Computed values

Pt5Ag [P4/mmm, #123], biaxially strained by +1.6% in the (100) plane / DFT-HSE06 / calculated band-gap energy: 0.00 eV
chalcopyrite MgSnAs2 [I-42d, #122] / HISS / calculated band-gap energy: 1.69 eV
TiFe6Ge4Si2 [P6/mmm, #191] / HSE12s / calculated band-gap energy: 0.00 eV
Y3Ru2Sn3 [C2/m, #12] / DFT-r2SCAN / calculated band-gap energy: 0.00 eV
Ba2CuInO3S [P4/nmm] / DFT-HSE06 / calculated band-gap energy: 1.73 eV
Pd5TlP [P4/mmm] / DFT-r2SCAN / calculated band-gap energy: 0.00 eV
ScRh5Sb [P4/mmm], on the lattice of ScPd5Sb / DFT-HSE06 / calculated band-gap energy: 0.00 eV
BP [P-6m2, #187], uniaxial strain ε = -3% along [1-100] / GW (G0W0@HSE06) / calculated band-gap energy: 1.20 eV [experimental value: unstrained BP (zinc blende, F-43m): band gap = 2.0 eV]
ordered Hg0.5Cd0.5Te [Pbam, #55] / HSE06+D3 / calculated band-gap energy: 0.99 eV
YBiO3 [P3m1, #156], superlattice with 1/1 periodicity / evGW@r2SCAN / calculated band-gap energy: 4.07 eV [experimental value: YBiO3 (defective fluorite-type cubic, Fm-3m): smallest direct gap = 3.6 eV (film, spectroscopic ellipsometry and optical transmission)]
cubic SrF2 [Fm-3m, #225], input space group Pnma, No. 62 / DD-r2SCANH (remark: doubtful: a label or description may not fit the structure that was computed) / calculated band-gap energy: 12.10 eV
Ir3PtCu [R3m, #160], at 2.5 GPa / v2-sregTM / calculated band-gap energy: 0.00 eV
NiAu5, (100) film, about 13 Å thick ({100} on the underlying tetragonal axes) / HSEsol+SOC / calculated band-gap energy: 0.00 eV
BaHfS3 [Cmcm, #63] / DFT-r2SCAN / calculated band-gap energy: 0.77 eV
Ta3ZrW2 [P4/mmm], +1% uniaxial strain along [001] / DFT (LDA) / calculated band-gap energy: 0.00 eV
C2H3ClCuN [Pnma] / r2SCAN+rVV10 / calculated band-gap energy: 2.94 eV
SiSe2 [Ibam, #72], uniaxial strain ε = +0.75% along [100] / PBEsol+D3(BJ) / calculated band-gap energy: 1.91 eV [experimental value: unstrained SiSe2 (phase not stated): band gap = 2.4 eV]
Ac2PuTe3 [Immm, #71] / DFT-HSE06 / calculated band-gap energy: 0.00 eV
CoNiZn2 [P4/mmm, #123] / HISS / calculated band-gap energy: 0.00 eV
NaLiCu2I4 [I-42m] / DFT-HSE06 / calculated band-gap energy: 3.43 eV
Cu2CdSnS2Se2 [C2], +1.5% biaxial strain in the (001) plane, other dimensions held / DFT-HSE06 / calculated band-gap energy: 0.88 eV
MgZrPd2Sb2 [I-42d] / DFT-HSE06 / calculated band-gap energy: 0.51 eV
La8CoSn2 [C2/m, #12] / DFT-r2SCAN / calculated band-gap energy: 0.00 eV
SrAl2Cl8 [P2/c, #13] / DFT-HSE06 / calculated band-gap energy: 6.75 eV
Li2BiIrO6 [R3, #146] / DFT-r2SCAN / calculated band-gap energy: 0.06 eV
NiAuSe2 [P21/m, #11] / DFT-HSE06 / calculated band-gap energy: 0.00 eV
CdZn5STe4Se [Cm, #8] / DSH / calculated band-gap energy: 2.13 eV
Cs2BiVO6 [P21/m, #11] / DFT-HSE06 / calculated band-gap energy: 2.67 eV
SrO4 [C2/c, #15], strained +3.6% in shear between [100] and [010] / OFR2 / calculated band-gap energy: 0.00 eV
LaZnSbO [P4/nmm] / DFT-r2SCAN (remark: without spin-orbit coupling) / calculated band-gap energy: 0.21 eV
Zr4N3 [Cmmm] / r2SCAN+rVV10 / calculated band-gap energy: 0.00 eV
Ru3In2B2 [Cmmm, #65] / r2SCAN+SOC / calculated band-gap energy: 0.00 eV